Simulation summary

## ordered AuGa0.5Al0.5 (P2_1/c)
r²SCAN results
electronic DOS at the Fermi energy: 0.32 per eV per atom

## V3Cr2Rh (P4/mmm)
r²SCAN results
density: 7.66 g/cm³

## ZnNiSnF6 (P312)
r²SCAN+U and HSE06 results
elastic constant C11: 122 GPa
elastic constant C12: 73.9 GPa
elastic constant C13: 64.8 GPa
elastic constant C33: 82.8 GPa
elastic constant C44: 31.8 GPa
elastic constant C15: 11.0 GPa

## Ba2Mn2S5 (C2/m)
r²SCAN results
mean combined spin moment of each Mn atom and the polarization it induces: 3.89 Bohr magnetons

## ordered Cs0.5K0.5BiO2 (C2)
r²SCAN results
convex hull distance ΔE_hull: 28 meV/atom
crystal binding energy relative to isolated atoms: 3.63 eV per atom
density: 6.07 g/cm³
formation energy with SOC: -1.359 eV per atom

## Mg2Sc3TiS8 (R-3m)
r²SCAN results
remark: has imaginary modes; without LO-TO splitting
highest optical phonon frequency at Γ: 369 cm^-1

## LuHCl (R-3m)
HSE06+SOC results
Seebeck coefficient along a at zero doping and T = 300 K: -20 μV/K
Seebeck coefficient along a at zero doping and T = 600 K: -28 μV/K
Seebeck coefficient along a at zero doping and T = 900 K: -31 μV/K
Seebeck coefficient S_c of the undoped material at 300 K: -43 μV/K
Seebeck coefficient S_c of the undoped material at 600 K: -81 μV/K
Seebeck coefficient S_c of the undoped material at 900 K: -104 μV/K

## Ca2Pd3Pt (R-3m)
r²SCAN results
L* (CIELAB colour): 80
colour parameter a*: 3
b* coordinate in CIELAB colour space: 7
chroma in the CIE L*a*b* colour space: 8

## Sc2Pt9Ge (P4/mmm)
r²SCAN results
average Bader charge of Sc: 1.72 e
average Bader charge of Pt: -0.47 e
average Bader charge of Ge: 0.79 e

## MgPSe3 on ZrSSe
HSE06 with r²SCAN's spin-orbit shift results
theoretical band gap of ZrSSe: 1.38 eV
theoretical band gap of MgPSe3: 3.04 eV

## Ba3WO6 (R-3), T = 300 K
r²SCAN results
lattice thermal conductivity (κ_l) along [100]: 2.8 W m-1 K-1
lattice thermal conductivity κ_l in the b direction: 2.8 W m-1 K-1
lattice thermal conductivity along the c axis: 2.5 W m-1 K-1

## NbRh(101) (Pmma), top layer Rh, then Nb
r²SCAN results
shift of the outer Rh atoms toward the vacuum, relative to the slab midplane: -0.17 Å

## La5Cu6 (Cmmm)
r²SCAN results
average volume of lanthanum atoms by Bader partitioning: 26.3 Å3
average volume of copper atoms by Bader partitioning: 21.9 Å3

## KAg2SbS3 (P-1), r²SCAN-relaxed geometry
PBEsol with ACBN0's U's results
theoretical band gap: 2.2 eV

## CrVO3 (P1)
r²SCAN+U results
electron effective mass at 29° from the b axis: 3.4 m0
electron effective mass at 21° from the normal to the bc plane: 4.6 m0
m_e* (8° from [01−1]): 7.4 m0

## α-AgSbS2 (C2/c)
r²SCAN results
bulk modulus B_0: 26 GPa

## NbIr2Ga (I4/mmm)
GGA-PBEsol results
min. optical phonon freq. at Γ (imag. as negative): 118.0 cm^-1

## Pt3CuAl8 (C2/m)
vdW-DF results
average DOS within approximately ±0.4 eV of the Fermi level: 0.367 states/eV per atom

## PrCrO3 (Pnma)
HSE results
remark: 4f levels left out
theoretical band gap: 4.4 eV
measured: band gap = 3.2 eV (powder, diffuse reflectance)

## LaNi2SnAs (P4/nmm)
r²SCAN results
reflection dip wavelength λ_dip: 400 nm
reflectance R(λ_dip): 35 %

## AcPO (Cmcm)
HSE results
theoretical band-gap energy (incl. SOC): 0.00 eV

## Ta4Rh3Pd9 (P-6m2)
r²SCAN results
Ta–Rh nearest-neighbor distance: 2.64 Å
Pd–Pd nearest-neighbor distance: 2.75 Å
Ta–Pd nearest-neighbor distance: 2.77 Å

## SnPtS4 (Pma2)
HSE results
ΔH_f: -0.5 eV per atom

## D022 TaNi3 (I4/mmm), -1.2% (100) biaxial strain
EAM (force field) results
ΔE vs. the undeformed cell: 2.626 meV/atom
average in-plane stress (tensile positive): -3.027 GPa

## SnZnInOx glass (Sn:Zn:In = 51:35:14)
r²SCAN+rVV10 results
remark: a learned potential made the glass
mean Born effective charge of indium: 3.32 e
mean Born effective charge of oxygen: -2.08 e
mean Born effective charge of tin: 4.01 e
mean Born effective charge of zinc: 2.20 e

## Tl3SeF (P21/m)
r²SCAN+SOC results
valence-band spin splitting: 0.00 meV
valence-band spin-splitting coefficient α: 0.00 eV Å
spin-splitting energy ΔE (CB): 0.00 meV
spin-splitting coefficient α for conduction electrons: 0.00 eV Å

## ordered Sn0.75Si0.25 (I-42d)
r²SCAN results
ΔH_f: 0.1 eV per atom

## Ba2YInS5 (Cmc2_1), electrons in the conduction band
r²SCAN+SOC results
largest ratio of power factor to scattering time at 300 K with a thermopower of at least 100 μV/K in magnitude: 2.7 ×10¹⁰ W/(m K² s)
largest ratio of power factor to scattering time at 600 K with a thermopower of at least 100 μV/K in magnitude: 10 ×10¹⁰ W/(m K² s)

## BaSrMnCu2As2O2 (I4mm)
r²SCAN results
abs(C_Q) for Sr: 1.83 MHz
highest Sr NQR frequency: 0.305 MHz
principal component of the electric field gradient at the manganese site: 7.39 ×10²¹ V/m²
manganese electric field gradient (EFG) asymmetry parameter: 0.00
abs(C_Q) for Mn: 59.0 MHz
highest Mn NQR frequency: 17.7 MHz

## NiCo2GeSi2 (P4mm), on the lattice of RuCo2GeSi2
DFT-LDA results
theoretical band gap: 0.0 eV

## SrMg2Pd3 (P6/mmm)
r²SCAN results
remark: metallic, and in good metals electrons carry most of the heat
B/G: 2.09
compressional wave velocity: 4.45 km/s
speed of sound (transverse waves): 2.40 km/s
Debye-averaged speed of sound: 2.68 km/s
θ_D: 294 K
κ_L,min: 0.70 W m-1 K-1

## BiInO3 (Pna21), interstitial O
r²SCAN with HSE06 band edges results
charge-state transition level (0/2−) referenced to the VBM: 1.43 eV
charge-state transition level (0/2−) under the CBM: 2.74 eV